r2SCAN+rVV10 predicts that YbCd(OH)2Br2 in #156 has a field gradient Vzz (Cd) of 9.44 ×10²¹ V/m² and a field gradient's asymmetry (Cd) of 0.00. r2SCAN meta-GGA predicts that NiPS in #14 has a volume of 14.6 Å³ per atom. In experiments on NiPS (P213), the volume is 14.16 Å³/atom (diffraction). r2SCAN meta-GGA predicts that V5Cu in Cmmm has an energy of formation of 0.04 eV per atom. r2SCAN meta-GGA predicts that Y3Hf3Rh9Si2 in P-62m has an absorption of a small sphere in water (400 to 700 nm) of 16 μm²/μm³ and an absorption of a small sphere in water (700 to 1350 nm) of 4.8 μm²/μm³. r2SCAN meta-GGA gives a bromine-for-oxygen substitution (Br(O)) in a-Sc2O3 (averaged over sites, EF = E_VBM, μ referenced to solid Br2 and molecular O2) (remark: the same calculation in HSE06 failed its lab check; a learned potential made the glass) a formation energy (charge +1) of 1.29 eV, a formation energy (charge 0) of 5.10 eV and a formation energy (charge -1) of 9.26 eV. DFT (PBEsol) gives CaMgRh2Ge2 in #164 an energy of formation of -0.69 eV per atom. r2SCAN+DMFT at 600 K with a fixed double counting predicts that VCr3 in Fm-3m (double counting: fixed, bands: r2scan, kelvin: 600) has a magnetic ions' share of the states at the poorer edge of the gap by DMFT, taken as 0 if there is no gap or a wide band sets it of 0.00 %. r2SCAN meta-GGA predicts that HfPtAu in P4/mmm has a wavelength (dip in reflectance) of 680 nm and a reflectance (dip in reflectance) of 35 %. r2SCAN meta-GGA gives Y3Ga2 in P4/mbm an interband ε2 (0.5 eV) of 49, an interband ε2 (0.75 eV) of 43, an interband ε2 (1 eV) of 40, an interband ε2 (1.25 eV) of 31, an interband ε2 (1.5 eV) of 29 and an interband ε2 (2 eV) of 11. r2SCAN+SOC predicts that Ba2ZnS3 in #62 has a valence spin splitting of 0.00 meV, a valence spin splitting coefficient α of 0.00 eV Å, a conduction spin splitting of 0.00 meV and a conduction spin splitting coefficient α of 0.00 eV Å. r2SCAN+rVV10 shifted to the HSE06 gap predicts that 2,3-dihydroxysuccinic acid in #4 has a refractive index at 589 nm (along b) of 1.57, a refractive index at 589 nm (along a) of 1.61 and a refractive index at 589 nm (perpendicular to the ab plane) of 1.65. r2SCAN meta-GGA gives Ag6InAl in #123 a resistivity times mean free path along worst axis of 10.1 ×10⁻¹⁶ Ω m².